Computed values

1. CsTl2NpBr8 [P2/m, #10]: r²SCAN+rVV10 energy above hull 110 meV/atom, cohesive energy 3.17 eV/atom, states at Fermi level 0.24 per eV per atom, unenhanced Sommerfeld coefficient 6.7 mJ/(mol K²), density 5.37 g/cm³, formation energy with spin-orbit coupling -1.287 eV/atom
2. Cr3W5 [Im-3m, #229]: PBEsol+DMFT electronic heat capacity coefficient γ 13.880 mJ/(mol K²)
3. La2Cu3Si [Fmmm, #69]: r2SCAN energy above hull 41 meV/atom, cohesive energy 4.43 eV/atom, states at Fermi level 0.65 per eV per atom, unenhanced Sommerfeld coefficient 9.24 mJ/(mol K²), density 6.48 g/cm³
4. Co4AgSn5 [P4/mmm, #123]: PBEsol+DMFT electronic heat capacity coefficient γ 42.30 mJ/(mol K²)
5. CaNi9Zn2 [P4/mbm, #127]: r2SCAN energy above hull 6 meV/atom, cohesive energy 4.03 eV/atom, states at Fermi level 0.60 per eV per atom, unenhanced Sommerfeld coefficient 16.8 mJ/(mol K²), density 7.74 g/cm³
6. MgNi2In2 [P21/m, #11]: r2SCAN energy above hull 57 meV/atom, cohesive energy 3.33 eV/atom, states at Fermi level 0.55 per eV per atom, unenhanced Sommerfeld coefficient 6.55 mJ/(mol K²), density 7.18 g/cm³
7. layered perovskite Sr2RuO4, j: 0.31, double counting: following, bands: pbesol, kelvin: 600: PBEsol+DMFT at 600 K with J = 0.31 eV, paramagnetic paramagnet's gap by DMFT 0.0 eV, mass enhancement by DMFT 1.54, electronic heat capacity coefficient γ by DMFT, per formula unit 15.3 mJ/(mol K²), paramagnet's largest lasting local moment along one axis by DMFT 0.55 μB, largest instantaneous local moment along one axis by DMFT 1.583 μB; vs measured: Sr2RuO4 (I4/mmm): Sommerfeld coefficient = 38.22 mJ/(mol K²) (from 1.5 to 7 K, from the heat capacity, on a single crystal)
8. PaCF [R-3m]: r²SCAN, harmonic ratio of the lowest phonon gap's upper edge to its lower (1 if there is no gap) by r2SCAN 1.08, zero-point energy by r2SCAN 56.2 meV per atom, vibrational entropy at 298 K by r2SCAN 69.9 J/(mol K)
9. Zn5Be4Fe3Si6O24 [P1, #1]: PBEsol, quasi-harmonic to first order, at constant pressure, with the electrons' part, if any heat capacity at constant pressure at 300 K by PBEsol 714 J/(mol K)
10. PdAg4Sn [C2/m, #12]: r2SCAN energy above hull 98 meV/atom, cohesive energy 3.21 eV/atom, states at Fermi level 0.32 per eV per atom, unenhanced Sommerfeld coefficient 4.50 mJ/(mol K²), density 10.28 g/cm³, formation energy with spin-orbit coupling -0.067 eV/atom
11. V3S4 [C2/m, #12]: r2SCAN heat capacity at constant pressure at 300 K 156.1 J/(mol K), specific heat at 300 K 0.555 J/(g K), electrons part of heat capacity 0.7 J/(mol K)
12. Na4PbGe2S6 [C2, #5]: r2SCAN vibrational entropy (50 K) 52 J/(mol K), vibrational entropy (100 K) 156 J/(mol K), vibrational entropy (200 K) 325 J/(mol K), vibrational entropy (298 K) 441 J/(mol K), vibrational entropy (600 K) 658 J/(mol K), vibrational entropy (1000 K) 822 J/(mol K)
13. Co3AlNi2 [P3m1, #156]: PBEsol+DMFT electronic heat capacity coefficient γ 71.10 mJ/(mol K²)
14. Ba2MnN3 [P-1, #2], at the lattice parameters of Ca2MnN3: PBEsol+DMFT electronic heat capacity coefficient γ 3.894 mJ/(mol K²)
15. Co5Al [C2/m, #12]: r2SCAN energy above hull 47 meV/atom, cohesive energy 4.67 eV/atom, states at Fermi level 0.86 per eV per atom, unenhanced Sommerfeld coefficient 12.12 mJ/(mol K²), density 7.87 g/cm³
16. TiAl [I41/amd]: PBEsol+DMFT electronic heat capacity coefficient γ 2.518 mJ/(mol K²)